Calculated properties

Q: What does r²SCAN give for tetragonal Ru2MoV in P4/mmm?
A: The V 3d projected DOS at the Fermi level (states/eV per V atom) is 0.55, the Mo 4d projected DOS at the Fermi level (states/eV per Mo atom) is 0.53 and the Ru 4d projected DOS at the Fermi level (states/eV per Ru atom) is 0.43.

Experimentally, VYO4 (I41/amd) at ambient pressure has a volume of 13.28 Å³/atom (diffraction).
Task: estimate the CHGNet 0.3.0 (machine-learned potential) result for scheelite-type VYO4 in I4_1/a (6 GPa).
Answer: mean atomic volume 11.8 Å^3/atom

Q: What does r²SCAN give for heidornite (Na2Ca3B5O18S2H2Cl) (calculated at 300 K)?
A: The frequency at 50% cumulative lattice thermal conductivity is 53 cm⁻¹.

Task: estimate the r²SCAN result for orthorhombic PtLa5Ge2 in Pbam.
Answer: mean atomic volume 29.8 Å^3/atom

Q: What does r²SCAN+U give for rhombohedral Ni3Li3IO8 in R-3m?
A: The largest magnetic moment from the spin density integrated over an atomic sphere is 1.68 Bohr magnetons.

Q: What does r²SCAN+rVV10 give for rhombohedral PaHSe2 in R3m?
A: The exfoliation energy is 18.8 meV Å⁻², the energy cost per atom of exfoliating a layer is 61 meV/atom and the monolayer E_vac − E_VBM is 6.85 eV.

Task: estimate the r²SCAN result for monoclinic CrMo4Ti in C2/m.
Answer: Bader partial charge averaged over Ti sites 1.20 e, Bader partial charge averaged over Mo sites -0.32 e and Bader partial charge averaged over Cr sites 0.09 e

Q: What does PBE0 give for a defect pair of B on the Si site and B on the Si site in β-Si3N4 (remark: the host may rearrange around B_Si–B_Si(+1); the host may rearrange around B_Si–B_Si(0))?
A: The (+/0) defect level above the top of the valence band is 0.90 eV.

Q: What does r²SCAN+rVV10 give for a-As15Sb19Se66?
A: The mass density is 4.844 g/cm³, the tensile modulus is 18.265 GPa, the average distance between bonded atoms is 2.534 Å and the formation energy is -0.080 eV atom⁻¹.

Task: estimate the r²SCAN result for the (001) surface of NdYB2N4 in P1 (another cut).
Answer: surface formation energy 1.50 J/m2

Task: estimate the r²SCAN result for La2NiTe in R-3m.
Answer: electronic density of states near the Fermi level (within about 0.2 eV) 0.563 states/eV per atom and mean Fermi velocity ⟨vF⟩ 2.699 10⁵ m/s

Task: estimate the r²SCAN with HSE06's shift result for a-Nb0.51Ti0.27La0.22O2.145 (remark: a learned potential made the glass).
Answer: calculated Eg (Tauc) 4.297 eV and refractive index at a wavelength of 633 nm 2.189